Calculated properties

Compound	Space group	System	measured	Method	Remark	Result
uranium rhodium germanide URh2Ge2	I4/mmm	-	-	r²SCAN	-	electrons per atom (filled shells, U 6d) 2.5; band centre from the Fermi level (filled shells, U 6d) -3.26 eV; electrons per atom (filled shells, U 5f) 2.9; band centre from the Fermi level (filled shells, U 5f) -0.86 eV; electrons per atom (filled shells, Rh 4d) 8.3; band centre from the Fermi level (filled shells, Rh 4d) -3.26 eV
strontium calcium manganese chloride SrCa2MnCl8	P2/m	-	-	HSE06	-	sizes of the largest moments within atomic spheres (Mn) 4.52 μB
C12H8N2O7S	Cc	-	-	r2SCAN+rVV10	-	electrons per atom (filled shells, C 2p) 2.8; band centre from the valence band top (filled shells, C 2p) -4.27 eV; electrons per atom (filled shells, H 1s) 0.7; band centre from the valence band top (filled shells, H 1s) -5.31 eV; electrons per atom (filled shells, O 2p) 4.5; band centre from the valence band top (filled shells, O 2p) -3.21 eV
chalcopyrite CuBS2	-	Nb-on-Cu substitution, 1 out of 10	CuBS2 (I-42d): optical gap = 3.61 eV (at an unstated temperature, by diffuse reflectance, on a powder)	r²SCAN	-	calculated widest gap near the Fermi level 1.011 eV; calculated gap between filled and empty levels 0.391 eV
MoPtAl2	P4/mmm	-	-	rSCAN	-	density of states within about 0.2 eV of the Fermi level 0.653 states/eV per atom; mean Fermi velocity 3.516 10⁵ m/s
Sn in place of Si at the interface of CoSi2(111) on Si(111), type B	-	0.65×10¹⁴ per cm²	-	r²SCAN	an idealized interface; this method failed its lab check	shift of the electron barrier (doped less clean) -0.03 eV
AgMnSe2	P-3m1	-	-	r²SCAN	-	unscreened plasma energy of free electrons 2.86 eV; least unscreened plasma energy over polarisations 2.48 eV; lowest plasmon 17.25 eV; sunlight absorbed by an opaque piece 58 %; daylight through a 10 nm film 60 %; width of hyperbolic range 0.00 eV
Zr-Nb-Cu-Sn compound ZrNbCu2Sn4	Cmm2	chemically ordered, Cmm2	-	HSE06	doubtful: it includes the strain energy of another functional's geometry	energy relative to the P4mm order 0.692 meV/atom